Simulation summary

compound  space group  system  measured  theory  remark  result
Ca5Si3  I4/mcm  -  -  r²SCAN  -  rms displacement of Ca along c at 298 K 0.122 Å; u_rms of Ca perpendicular to c at 298 K 0.104 Å; rms displacement of Si along c at 298 K 0.109 Å; u_rms of Si perpendicular to c at 298 K 0.094 Å
double perovskite LiLa2MoO6  -  -  -  r2SCAN+U  -  lithium electric field gradient (Vzz) 0.092 ×10²¹ V/m²; Li quadrupolar asymmetry parameter ηQ 0.27; abs(CQ) for Li 0.089 MHz; highest ν_NQR(Li) 0.045 MHz; lanthanum electric field gradient (Vzz) -11.4 ×10²¹ V/m²; La quadrupolar asymmetry parameter ηQ 0.19
(100) K2CdPb surface  Cmcm  terminated by K over CdPb, from the bulk band edges  -  HSE  -  surface electron affinity χ 1.88 eV
PdCuZn2  P4/mmm  -  -  r²SCAN  -  width of the photon-energy range with hyperbolic dispersion 0.00 eV; interband ε2 averaged over 800–2500 nm 15
Mn2Pd2Au5  Cc  -  -  r²SCAN  -  Mn spin moment magnitude (with SOC) 4.27 Bohr magnetons
cubic strontium fluoride  -  n-type carriers  -  HSE06 + spin-orbit coupling  -  Seebeck coefficient S at room temperature and doping concentration 1e+18 cm⁻³ -410 μV/K; Seebeck coefficient S at room temperature and doping concentration 1e+19 cm⁻³ -218 μV/K; Seebeck coefficient S at room temperature and doping concentration 1e+20 cm⁻³ -71 μV/K
YAuOTe  Cmme  -  -  r²SCAN  -  bulk/shear modulus ratio 2.15; longitudinal elastic wave velocity (vl) 3.97 km/s; vt 2.13 km/s; average acoustic velocity 2.38 km/s; characteristic Debye temperature Θ 257 K; minimum phonon thermal conductivity 0.60 W m-1 K-1
Al3As2Sb  Imm2  -  -  GGA-PBEsol  -  lowest optical phonon frequency at Γ (imaginary shown as negative) 71.55 cm-1
spinel MnRh2O4  -  -  -  r2SCAN+U  -  hydrostatic pressure coefficient of the energy gap 4.5 meV/GPa; theoretical band-gap deformation potential dE_g/d ln V -0.85 eV; theoretical rate of change of the minimum vertical gap with the natural logarithm of volume -0.85 eV; volume scaling exponent of the magnetic moment 0.16; bulk modulus of elasticity 189 GPa
YZnAl4  Cmcm  -  -  r²SCAN  -  average volume per atom 18.3 Å3/atom
6H-silicon carbide  -  -  volume = 10.36 Å³/atom (6-layer polytype, diffraction)  PET-MAD-S 1.6 (machine-learned potential)  -  average volume per atom 10.4 Å3/atom
Yb2SI2  R-3m  -  -  r2SCAN+rVV10  -  E_hull 44 meV atom⁻¹; atomization energy per atom 4.10 eV/atom; ρ 6.86 g cm⁻³; formation energy per atom including spin-orbit coupling -1.970 eV/atom
YNi4Sn  F-43m  -  -  r²SCAN  -  interband part of Im ε(ω) at a photon energy of 0.5 eV 74; interband part of Im ε(ω) at a photon energy of 0.75 eV 43; interband part of Im ε(ω) at a photon energy of 1 eV 37; interband part of Im ε(ω) at a photon energy of 1.25 eV 33; interband part of Im ε(ω) at a photon energy of 1.5 eV 16; interband part of Im ε(ω) at a photon energy of 2 eV 20
strontium pyrovanadate  C2/m  O vacancy, Wyckoff site 2c, atomic coordinates 0, 0, 0.5  -  r2SCAN with HSE06 band edges  further charges may be stable  number of singly occupied orbitals in the +2 charge state 0.00; number of singly occupied orbitals in the +1 charge state 1; number of singly occupied orbitals in the 0 charge state 0.00
Ca3Ag3As2Sb  P-62m  -  -  GGA-PBEsol  -  bulk modulus K 67 GPa
Mg3Pt4Ga  I4/mmm  -  -  r²SCAN  -  color coordinate L* 79; a* coordinate in CIELAB color space 2; b* 2; C*ab 3
AgRu(SO4)2  C2/m  -  -  r²SCAN  -  silver electric field gradient (Vzz) -5.11 ×10²¹ V/m²; Ag quadrupolar asymmetry parameter ηQ 0.60; ruthenium electric field gradient (Vzz) -15.5 ×10²¹ V/m²; Ru quadrupolar asymmetry parameter ηQ 0.89; abs(CQ) for Ru 172 MHz; highest ν_NQR(Ru) 46.4 MHz
Dy2CuB8O16  P21/c  T = 600 K  -  r²SCAN  -  percentage ratio of third-order to harmonic forces under classical thermal sampling 17; four-phonon percentage of the total scattering rate of heat-carrying phonons 20; percentage of lattice thermal conductivity from wave-like tunnelling 38
TaAl  Cmcm  -  -  r²SCAN  -  lowest optical phonon frequency at Γ (imaginary shown as negative) 61.45 cm-1
Ru5CuGa6  Immm  -  -  r²SCAN  -  mean atoms-in-molecules (AIM) charge on Ru -0.63 e; mean atoms-in-molecules (AIM) charge on Cu -0.01 e; mean atoms-in-molecules (AIM) charge on Ga 0.53 e
C30H32N2O8  P-1  -  -  r2SCAN+rVV10 shifted to the HSE06 gap  -  n∞ 1.80; clamped-ion dielectric permittivity ε(∞) 3.25; refractive index at 589 nm 1.90; long-wavelength refractive-index anisotropy 0.417; optical anisotropy Δn (589 nm) 0.584; reciprocal dispersive power 7.4
Cs2NaSmCl6  Fm-3m  n-type carriers  -  HSE  -  Seebeck coefficient S at room temperature and doping concentration 1e+18 cm⁻³ -654 μV/K; Seebeck coefficient S at room temperature and doping concentration 1e+19 cm⁻³ -456 μV/K; Seebeck coefficient S at room temperature and doping concentration 1e+20 cm⁻³ -263 μV/K; Seebeck coefficient S at room temperature and doping concentration 1e+21 cm⁻³ -102 μV/K
Zr3Ni2  Immm  -  -  r²SCAN  -  Ni–Ni nearest-neighbor distance 2.40 Å; shortest Zr–Ni bond length 2.52 Å
Mg3Zn4O7  Imm2  In substitutional on Mg (site 2 of 2), 1/6 substitution  -  SevenNet-l3i5 (machine-learned potential)  -  ΔE_sub 3.08 eV